DFT results

SrZnO2 (strontium zinc oxide) in R-3m, under biaxial strain of +1% in the (10-10) plane by DFT-HSE06 → theoretical E_g (direct) 4.433 eV; vs expt.: SrZnO2 (Pnma): band gap = 3.95 eV (nanostructure, optical absorption edge)
RbCeHgTe3 in Cmcm by DFT-HSE06 → theoretical band gap 1.8 eV
Sr2SnO2S2 in C2/m, temperature: 300 K by DFT-r2SCAN → 3rd-order/2nd-order force ratio in percent for thermal displacements with classical statistics 17, % of heat-carrying phonon scattering from 4ph processes 7, Wigner coherence term as a percentage of total κ_L 4
ZnGaAlO4 in Imma by G₀W₀@r2SCAN, before the exciton → theoretical G0W0 band gap without excitonic effects 5.97 eV
BaCa3Ge8 in R32, -4.5% [0001] uniaxial strain, lateral dimensions fixed by PET-MAD-S 1.6 (machine-learned potential) (remark: without LO-TO splitting) → ω_max(Γ) 256 cm⁻¹
layered LiRhO2, p-type conduction by HSE06 + spin-orbit coupling → S (900 K, doping 1e+18 cm⁻³) 879 μV/K, S (900 K, doping 1e+19 cm⁻³) 681 μV/K, S (900 K, doping 1e+20 cm⁻³) 483 μV/K, S (900 K, doping 1e+21 cm⁻³) 285 μV/K
NaPr(SeO4)2 in P-1, Na vacancy, in equilibrium with the phases into which the crystal would decompose by r2SCAN with HSE06 band edges (remark: further charges may be stable) → E_f(q = 0, E_F = E_VBM) 2.06 eV, E_f(q = -1, E_F = E_VBM) 3.54 eV
(NH4)2Cd3(SO4)3(OH)2·2H2O in Cmc21 by r2SCAN+rVV10 → energy above hull (E_hull) 1 meV atom⁻¹, atomization energy per atom 3.86 eV per atom, mass per unit volume 3.33 g cm⁻³
Ca5PtAu4 in P4/mmm by DFT-r2SCAN → PDOS(E_F) of calcium 3d orbitals per eV per atom of Ca 0.55, PDOS(E_F) of platinum 5d orbitals per eV per atom of Pt 0.10, PDOS(E_F) of gold 5d orbitals per eV per atom of Au 0.042
C14H34N4O4 in P-1 by r2SCAN+rVV10 → elastic modulus c44 12.8 GPa, elastic modulus c55 5.7 GPa, elastic modulus c66 8.4 GPa, elastic modulus c14 8.0 GPa, elastic modulus c15 3.4 GPa, elastic modulus c16 5.9 GPa
Cu2Ga3 in P-3m1, under uniaxial strain of +2.25% in the [0001] direction by optB88-vdW (remark: without LO-TO splitting) → ω_max(Γ) 213 cm⁻¹
Ni3Mn3Ga2 in Pmmm by MACE-MPA-0 (machine-learned potential) (remark: not the ground state; doubtful: it relaxed to a cell whose proportions differ from the given one's by over 8%) → formation energy -0.2 eV per atom
V2NiGa in Immm by DFT-r2SCAN → mean Bader charge on vanadium atoms 0.64 e, mean Bader charge on nickel atoms -0.86 e, mean Bader charge on gallium atoms -0.41 e
Y2Ge5 in Pmmn by DFT-PBEsol → bulk modulus 82 GPa
glassy Al0.59Ti0.32Hf0.09Ox by r2SCAN with HSE06's shift (remark: a learned potential made the glass) → theoretical optical band gap E_g from the Tauc plot 4.321 eV, optical constant n at 633 nm 1.945
ZnSn(BO3)2 in R-3 by DFT-HSE06 → theoretical E_g (direct) 5.54 eV, theoretical band gap with SOC 5.14 eV